DFT results

Q: What does r2SCAN+U give for NiCrO4 (nickel chromium oxide) (Cmcm)?
A: The D_calc is 4.18 g/cm³ and the energy above the lowest-energy combination of other phases is -114 meV atom⁻¹.

Task: estimate the DFT (r2SCAN) result for IBrCl (P21/c).
Answer: principal EFG component V_zz at Cl 35.26 10²¹ V/m², EFG asymmetry parameter η at Cl 0.10, ν_NQR(³⁵Cl) 34.88 MHz and magnitude of the quadrupole coupling constant (QCC) of ³⁵Cl 69.65 MHz

Q: What does DFT (r2SCAN) give for Mg2Ti4C3O3 (Pmma)?
A: The V/N is 10 Å^3/atom.

Task: estimate the rVV10 result for Li2CuPb intermetallic (F-43m).
Answer: E_form -0.2 eV per atom

Measurements on unstrained BaCu2S2 (α, Pnma) find a band gap of 2.3 eV.
Task: estimate the r2SCAN+rVV10 result for ThCr2Si2-type BaCu2S2 (biaxial ε_∥ = +1%, (001) plane).
Answer: calculated direct gap E_g,dir 0.592 eV

Task: estimate the DFT (r2SCAN) result for SrCaZr2O6 (strontium calcium zirconium oxide) (Pmc2_1).
Answer: electronic dielectric constant 4.26, frequency of the lowest-lying optic mode at the zone centre 103 cm⁻¹, highest zone-centre phonon wavenumber with the longitudinal-optical (LO) correction 778 cm⁻¹ and mean polar phonon frequency 159 cm⁻¹

Q: What does DFT (r2SCAN) give for LiLa2Sn4 intermetallic (Amm2)?
A: The E_form is -0.7 eV per atom.

Q: What does DFT-PBE give for PbZn4S5 (I-4m2)?
A: The electron effective mass is 0.72 m₀.

Q: What does r2SCAN with spin-orbit coupling give for Li2AcSbS4 (C2)?
A: The linear-in-k spin-splitting parameter of the valence band edge from r²SCAN is 0.31 eV Å and the r2SCAN VBM valley splitting is 0.000 meV.

Measurements on RuS2 (Pa-3) find a volume of 14.72 Å³/atom (diffraction).
Q: What does DFT (r2SCAN) give for RuS2 (P42/mnm)?
A: The V/N is 17 Å^3/atom.

Measurements on TbNbO4 (C2/c) find a volume of 12.99 Å³/atom (296 K, diffraction).
Task: estimate the r2SCAN, at 300 K with vibrations result for monoclinic TbNbO4.
Answer: phonon-corrected volume V at room temperature from the r2SCAN meta-GGA 12.56 Å^3/atom

Experiment gives TaSe2 (R3m) a density of 8.6 g/cm³ (3R).
Task: estimate the rev-vdW-DF2 result for 3R-TaSe2.
Answer: D_calc 8.53 g/cm³ and DOS at E_F 0.89 per eV per atom

Task: estimate the DFT-PBE result for LiZn2AlS4 (Pmn21).
Answer: D_calc 3.02 g/cm³, energy above the lowest-energy combination of other phases 5 meV atom⁻¹ and cohesive energy per atom 3.49 eV per atom

Task: estimate the DFT (LDA) result for KInTe2 (potassium indium telluride) (I4/mcm) (at the lattice parameters of TlInTe2).
Answer: electron effective mass 0.23 m₀

Task: estimate the DFT (r2SCAN) result for Li2Tl intermetallic (P6/mmm).
Answer: total magnetic moment per atom 0.0 μB/atom

Experimentally, Ba3Er4O9 (R3) has a volume of 16.76 Å³/atom (diffraction).
Task: estimate the DFT-PBE result for Ba3Er4O9 (barium erbium oxide) (R3).
Answer: V/N 17 Å^3/atom

Measurements on B2O3 (B2O3-I (hexagonal), P3121) find a formation enthalpy of -1273.6 kJ/mol.
Task: estimate the DFT-PBEsol result for β-B2O3 (Cmc2_1).
Answer: E_form -2.5 eV per atom

Q: What does DFT-PBE give for CaYInTe3 (calcium yttrium indium telluride) (Imm2)?
A: The E_form is -1.2 eV per atom.

Q: What does DFT-PBE give for Li2MnF4 (lithium manganese fluoride) (Fd-3m)?
A: The largest atomic magnetic moment is 3.97 μ_B, the saturation magnetization is 0.00 T and the energy of the lowest non-ferromagnetic order relative to the ferromagnetic state is -18 meV per magnetic atom.

Q: What does PBE0 give for LiBeF3 (lithium beryllium fluoride) (R-3c)?
A: The total magnetic moment per atom is 0.0 μB/atom.

Task: estimate the DFT (r2SCAN) result for α-Ti (P6_3/mmc) (biaxial ε_∥ = -2.4%, (0001) plane) (remark: without LO-TO splitting).
Answer: top zone-centre optical mode 191 cm⁻¹

Task: estimate the r2SCAN+rVV10 result for CsRb2BN2 (P6_3/mmc).
Answer: V/N 25 Å^3/atom

Measurements on Al4C3 (R-3m) find a highest zone-centre phonon of 864 cm⁻¹ (the highest of six Raman-active modes, at room temperature, by Raman spectroscopy, on a powder).
Task: estimate the DFT-PBEsol result for rhombohedral Al4C3 (R-3m) (remark: without LO-TO splitting).
Answer: top zone-centre optical mode 858 cm⁻¹

Q: What does DFT-PBEsol give for B2 CaPd?
A: The resistivity ρ at 300 K is 8 μΩ·cm.

When NaF (Fm-3m) is measured, the band gap is 11.6 eV (NaCl structure).
Task: estimate the GW (G0W0@PBE) result for rock-salt NaF (Fm-3m).
Answer: calculated band gap 10.7 eV

Q: What does DD-r2SCANH with spin-orbit coupling give for Tl5SbO5 (Cmc2_1)?
A: The difference between the lowest direct and fundamental band gaps (E_dir − E_g) in DD-r2SCANH is 0.00 eV.

Q: What does SCAN give for SrPb3Te4 (strontium lead telluride) (Pm-3m) (remark: doubtful: it includes the strain energy of another functional's geometry)?
A: The E_form is -0.8 eV per atom.

Task: estimate the r2SCAN+rVV10 result for TlYS2 (thallium yttrium sulfide) (R-3m).
Answer: D_calc 5.76 g/cm³, energy above the lowest-energy combination of other phases -38 meV atom⁻¹ and cohesive energy per atom 4.95 eV per atom

Q: What does DFT (r2SCAN) give for Sr4Cu3Hg (P-6m2)?
A: The calculated band gap is 0.0 eV.

Q: What does learned potential, on a structure that it relaxed and DFT didn't give for the (110) surface of VCr3B4 (vanadium chromium boride) (Cm)?
A: The H adsorption energy from a machine-learned potential (structure relaxed with the same potential) is -0.60 eV, the energy of adsorption of OH from a machine-learning force field (MLFF) at the MLFF-relaxed geometry is -0.72 eV and the ΔE_H* − ΔE_OH* (ML potential, structure optimized with the same potential) is 0.11 eV.

Q: What does DFT (r2SCAN) give for ZrTi3Fe8Si4 (zirconium titanium iron silicide) (Pm-3m)?
A: The total magnetic moment per atom is 0.0 μB/atom.

In experiments on MgO (Fm-3m) at ambient pressure, the volume is 9.31 Å³/atom (296 K, diffraction).
Q: What does DFT-PBEsol give for MgO (magnesium oxide) (Fm-3m) (at 1.5 gigapascals)?
A: The V/N is 9 Å^3/atom.